formula  space group  case  method  remark  result  measured
tetragonal MnPd14Sn  P4/mmm  -  r²SCAN  -  ⟨q_Bader⟩(Mn) 0.98 e; ⟨q_Bader⟩(Pd) -0.14 e; ⟨q_Bader⟩(Sn) 0.94 e  -
CuMn4O8  C2/m  -  HSE  -  calculated direct band gap 2.61 eV  -
orthorhombic ZnBeSe2  Pmn21  -  r²SCAN  signs depend on the cell's orientation  e15 0.14 C m⁻²; e24 -0.06 C m⁻²; e31 0.08 C m⁻²; e32 -0.12 C m⁻²; e33 -0.01 C m⁻²  -
non-crystalline Al2MgO4  -  W_Al center, site average  HSE  this method failed its lab check; a learned potential made the glass  (+3/+2) triple donor level above the valence band 1.88 eV; (+3/+2) triple donor level below the conduction band 3.30 eV; (+2/+1) double donor level above the valence band 2.90 eV; (+2/+1) double donor level below the conduction band 2.28 eV; (+1/0) donor level above the valence band 3.85 eV; (+1/0) donor level below the conduction band 1.32 eV  -
TiS  P-6m2  dilute Hf solute on Ti's site  r²SCAN  -  E_sol at the solubility limit 0.12 eV; ΔV 5.5 Å³ per solute atom  -
cubic barium zirconate  Pm-3m  at the r²SCAN equilibrium geometry  HSE  -  calculated band gap Eg 4.69 eV  band gap = 4.8 eV (cubic perovskite, powder, UV-visible spectroscopy)
monoclinic CuO  C2/c  -  DFT-LDA  without LO-TO splitting  highest Γ-point phonon frequency 560 1/cm  highest zone-centre phonon = 625 cm⁻¹ (monoclinic (tenorite), powder, 300 K, Raman spectroscopy)
trirutile iron tellurate  -  -  r2SCAN+U  -  energy above the ground-state hull 0.0 meV/atom; ρ 5.72 g/cm³; formation energy E_f calculated with spin–orbit coupling (SOC) -1.499 eV/atom  -
monoclinic Na6Ge2Se7  C2/c  -  r2SCAN+rVV10  -  energy separation between the two highest valence bands 0.00 eV  -
monoclinic CrICl2  C2/m  -  r2SCAN+U+rVV10  -  ⟨q_Bader⟩(Cr) 1.51 e; ⟨q_Bader⟩(I) -0.33 e; ⟨q_Bader⟩(Cl) -0.59 e  -
33R-SiC  R3m  -0.5% biaxial strain in the (11-20) plane  Tersoff (force field)  -  volume per atom 9.7 Å^3/atom  unstrained SiC (P3m1): volume = 10.33 Å³/atom (diffraction)
rhombohedral Ca3Ag2Al7  R-3m  -  r²SCAN  -  mean on-site interatomic force constant (IFC) for Ca 72 N/m; mean on-site interatomic force constant (IFC) for Ag 73 N/m; mean on-site interatomic force constant (IFC) for Al 86 N/m  -
tetragonal ZrV2O4  P4122  -  r2SCAN+U  -  maximal altermagnetic spin-splitting energy 0.14 eV; mean altermagnetic spin-splitting energy ⟨ΔE⟩ 0.022 eV; energy of the lowest non-altermagnetic order relative to the lowest altermagnetic order 19.7 meV per magnetic atom  -
orthorhombic PbSnIBr3  Cmcm  -  r2SCAN+rVV10 shifted to the HSE06 gap  -  calculated absorption onset energy minus bandgap 0.36 eV; direct-transition absorption onset at α = 10 × 10⁴ cm⁻¹ 3.45 eV; α_dir(589 nm) 0.00 per μm; maximum theoretical PV efficiency for a 0.5-micrometer-thick absorber (direct absorption only) 8.2 %  -
hexagonal CaIr3Si2  P6/mmm  -  r²SCAN  -  Vzz(Ca) 1.00 ×10²¹ V/m²; quadrupole asymmetry parameter for calcium 0.00; magnitude of e²qQ/h at the Ca site 0.987 MHz; Ca NQR frequency ν_NQR (highest line) 0.211 MHz; Vzz(Si) -3.23 ×10²¹ V/m²; quadrupole asymmetry parameter for silicon 0.00  -
monoclinic RbKGeSeS2  C2/m  -  r2SCAN+rVV10 shifted to the HSE06 gap  -  direct-transition absorption onset at α = 1 × 10⁴ cm⁻¹ 3.35 eV; calculated absorption onset energy minus bandgap 0.49 eV; direct-transition absorption onset at α = 10 × 10⁴ cm⁻¹ 4.09 eV; α_dir(589 nm) 0.00 per μm; maximum theoretical PV efficiency for a 0.5-micrometer-thick absorber (direct absorption only) 1.7 %  -